The first ionization energy of niobium is 6.76 eV.

The first ionization energy of the lanthanum atom is 5.58 eV.